First-principles data

At the r²SCAN + SOC level, Mo3Mg2Tl2O12 (P2_13, #198) shows a r²SCAN energy gap with spin-orbit interaction of 4.04 eV.

At the r²SCAN + SOC level, C18H17N3 (P-1, #2) shows a r²SCAN energy gap with spin-orbit interaction of 1.77 eV.

According to r²SCAN + SOC, Li7NbO6 (R3) has a r²SCAN energy gap with spin-orbit interaction of 4.26 eV.

According to r²SCAN + SOC, C19H19NO (Cc, #9) has a r²SCAN energy gap with spin-orbit interaction of 3.56 eV.

At the r²SCAN + SOC level, MgIn2B2O6 (P-1, #2) shows a r²SCAN energy gap with spin-orbit interaction of 2.77 eV.

Experiment gives V2Te2O9 (Fdd2) an optical gap of 2.0 eV (roughly, from the cutoff near 620 nm, at an unstated temperature, by optical transmission, on a single crystal). At the r²SCAN + SOC level, V2Te2O9 (Fdd2, #43) shows a r²SCAN energy gap with spin-orbit interaction of 2.53 eV.

According to r²SCAN + SOC, MgLi6Br2Cl6 (Fm-3m, #225) has a r²SCAN energy gap with spin-orbit interaction of 6.51 eV.

At the r²SCAN + SOC level, Rb2HgO (Cm) shows a r²SCAN energy gap with spin-orbit interaction of 1.06 eV.

According to r²SCAN + SOC, Na3VOS3 (Pnma) has a r²SCAN energy gap with spin-orbit interaction of 2.12 eV.

Measurements on CrBaO4 (Pnma) find a band gap of 2.63 eV. According to r²SCAN + SOC, CrBaO4 (Pnma, #62) has a r²SCAN energy gap with spin-orbit interaction of 3.24 eV.

At the r²SCAN + SOC level, WCaSr2N4 (Pmn2_1, #31) shows a r²SCAN energy gap with spin-orbit interaction of 2.46 eV.

At the r²SCAN + SOC level, VTaO5 (P2_1/c, #14) shows a r²SCAN energy gap with spin-orbit interaction of 2.61 eV.

According to r²SCAN + SOC, Be2MgBaCl8 (R-3, #148) has a r²SCAN energy gap with spin-orbit interaction of 5.76 eV.

At the r²SCAN + SOC level, Zr2Te4O11Cl2 (P-1, #2) shows a r²SCAN energy gap with spin-orbit interaction of 3.45 eV.

At the r²SCAN + SOC level, Ga9Rb2Cs (I-4m2, #119) shows a r²SCAN energy gap with spin-orbit interaction of 0.35 eV.

At the r²SCAN + SOC level, KAcN4H8 (C2/c, #15) shows a r²SCAN energy gap with spin-orbit interaction of 2.83 eV.